Crystal; Space group; Case; Functional; Remark; Result; measured
TmVO4; I41/amd; holes; HSE06; -; "maximum power factor per unit relaxation time (PF/τ) at 300 K 13 ×10¹⁰ W/(m K² s); maximum power factor per unit relaxation time (PF/τ) at 600 K 37 ×10¹⁰ W/(m K² s); maximum power factor per unit relaxation time (PF/τ) at 900 K 55 ×10¹⁰ W/(m K² s)"; -
Gd2 Mo2 O7; I41/a; -; r2SCAN+U; -; net magnetic moment μ 1.64 μB per atom; Gd2 Mo2 O7 (cubic pyrochlore, Fd-3m): saturation moment per atom 1.436 μB (powder, 2.5 K, magnetisation)
CuInS2 (copper indium sulfide); R3m; -; r2SCAN; -; calculated band gap E_g 0.00 eV; CuInS2 (phase not stated): band gap 1.45 eV (photocathode material)
La2Cu3AgGe4; P-4m2; -; r2SCAN; -; "absorption cross section per unit volume of a small sphere in water from 400 to 700 nm 16 μm²/μm³; absorption cross section per unit volume of a small sphere in water from 700 to 1350 nm 7.4 μm²/μm³"; -
O14 Sr5 V3; P63/m; T/K = 300; r2SCAN; -; "third- to second-order force ratio F_3/F_2 in percent at classical thermal displacements 16; 4ph percentage of the scattering rate of heat-carrying modes 21; percentage contribution of tunneling to thermal conductivity 43"; -
Ba1 Bi4 Mg5; P-3m1; -; r2SCAN+rVV10; -; mean atomic volume 30.6 Å3/atom; -
Al2 Ni1 Ru1; P4/mmm; (211)-oriented surface, non-spin-polarized; r2SCAN; -; surface energy σ 2.54 J/m2; -
B1 K1 Na2 O3; Pmmn; T/K = 300; r2SCAN; -; "upper cut-off frequency enclosing 50% of the integrated spectral thermal conductivity κ(ω) 66 cm-1; upper cut-off frequency enclosing 90% of the integrated spectral thermal conductivity κ(ω) 217 cm-1"; -
diamond(001) contacted by Ag3In; -; -; r2SCAN; -; interfacial energy γ 4.68 J/m2; -
Ba1 In2 Pd4 Y1; P-6m2; -; r2SCAN; -; "Ba 5d PDOS at E_F (states/eV/Ba atom) 0.53; Y 4d PDOS at E_F (states/eV/Y atom) 0.62; Pd 4d PDOS at E_F (states/eV/Pd atom) 0.17; In 5s PDOS at E_F (states/eV/In atom) 0.050; In 5p PDOS at E_F (states/eV/In atom) 0.66"; -
H2 K1 O2 Rb1; I4/m; -; r2SCAN; -; "m_n* parallel to the (001) plane 0.43 m_e; c-axis electron effective mass 0.45 m_e"; -
As4 Cu3 Pd1 Sr2; P-4m2; -; r2SCAN; -; "ε_1 at 633 nm -2.6; imaginary part of the relative permittivity at 633 nm 5.5"; -
Ba2V3O9; P21; -; PBEsol+U; -; "C11 56.2 GPa; C12 50.8 GPa; C13 21.9 GPa; C22 118 GPa; C23 42.8 GPa; C33 126 GPa"; -
Au1 Ni5; C2/m; under 16 GPa pressure; PET-OMat-S (machine-learned potential); -; mean atomic volume 11.2 Å3/atom; -
Mo2 Si1; P-31m; (0001) biaxial strain, ε = +0.75%; PBEsol; -; "electronic DOS in a window of about ±0.2 eV centered on the Fermi energy 0.444 states/eV per atom; strain energy 0.653 meV/atom; ⟨σ_∥⟩ (tension positive) 0.979 GPa"; -
Y6AlGaSe4; C2/m; +1.5% biaxial strain in the (001) plane, other dimensions held; PBEsol; without LO-TO splitting; ω_max(Γ) 288 cm-1; -
Ag2 La5 N2; Ima2; -; r2SCAN+rVV10; -; "La 5d PDOS per atom integrated over occupied states 1.9; E_F-referenced center of mass of the occupied La 5d partial DOS -1.84 eV; La 4f PDOS per atom integrated over occupied states 0.2; E_F-referenced center of mass of the occupied La 4f partial DOS -2.11 eV; Ag 4d PDOS per atom integrated over occupied states 9.7; E_F-referenced center of mass of the occupied Ag 4d partial DOS -5.14 eV"; -
O6 Sc1 V2; C2/m; -; SevenNet-0 (machine-learned potential); -; bulk modulus B 82 GPa; -
Al1 Ge3 Ni4 Sr2; P-4m2; -; r2SCAN; -; "mean atoms-in-molecules (AIM) basin volume for Sr 17.1 Å3; mean atoms-in-molecules (AIM) basin volume for Ni 17.2 Å3; mean atoms-in-molecules (AIM) basin volume for Al 10.3 Å3; mean atoms-in-molecules (AIM) basin volume for Ge 19.8 Å3"; -
Ba3ThF10; Cmcm; -; r2SCAN; -; energy separation ΔE to the next valence band 0.03 eV; -
Al6 Au12 La1; R-3m; -; r2SCAN; -; "La 5d PDOS at E_F (states/eV/La atom) 0.46; La 4f PDOS at E_F (states/eV/La atom) 0.094; Au 5d PDOS at E_F (states/eV/Au atom) 0.070; Al 3p PDOS at E_F (states/eV/Al atom) 0.28"; -
KNaPH; P3m1; +1.5% uniaxial strain along [11-20]; PET-OMat-S (machine-learned potential); -; mean atomic volume 23.9 Å3/atom; -
Pd3ZnIn2; P4/mmm; (101) surface, 12.0 Å film; PBEsol; -; surface energy σ 1.43 J/m2; -
Dy2 Sb1 Se1; Pmmn; -; r2SCAN+rVV10; -; "shear modulus G 46 GPa; elastic modulus (E) 115 GPa"; -
O4 Rh1 Ta1; Cmmm; -; r2SCAN; -; "minimum tantalum–oxygen bond distance d_min 1.96 Å; minimum rhodium–oxygen bond distance d_min 2.02 Å"; -
ordered CdTe0.25Se0.75; Pmm2; fluorine dopant on a selenium site (FSe), 1d site at (0.5, 0.5, 0.28), at the chemical potential limit giving the lowest defect formation energy; r2SCAN+rVV10 with HSE06 band edges; -; defect formation energy at mid-gap 0.85 eV; -
Pnma YF3(010) on I41/amd Mo2N(001); -; -; r2SCAN+rVV10; this method missed its lab check; "bulk static dielectric constant of the film material along the film normal 8.93; bulk-crystal electronic permittivity of the film material in the film's out-of-plane direction 2.59"; -
non-crystalline Si–C–N–H (60 at.% Si, 10 at.% C, 11 at.% N and 19 at.% H, ρ = 2.290 g/cm³); -; -; r2SCAN+rVV10; "a learned potential made the glass; the alloy has partly unmixed"; "c_v (harmonic, 500 K) 0.987 kJ/(kg K); c_v (harmonic, 600 K) 1.04 kJ/(kg K)"; -
Ag1 Cu3; Cmmm; -; r2SCAN; -; "intensity reflection coefficient at 450 nm 57 %; intensity reflection coefficient at 550 nm 67 %; intensity reflection coefficient at 633 nm 76 %; intensity reflection coefficient at 650 nm 79 %"; -
Mn1 O6 Pu1 Ra2; Fmmm; -; r2SCAN+U; -; "energy above the convex hull 17 meV/atom; ρ 9.25 g/cc; formation energy with SOC -2.945 eV/atom"; -
Pt1 S6 Sn2; C2/m; -; rev-vdW-DF2; -; mean atomic volume 21.6 Å3/atom; -
K2Li4SbP; Pmm2; -; r2SCAN; -; "energy above the convex hull 47 meV/atom; cohesive energy (E_coh) 2.41 eV/atom; ρ 2.18 g/cc; formation energy with SOC -0.667 eV/atom"; -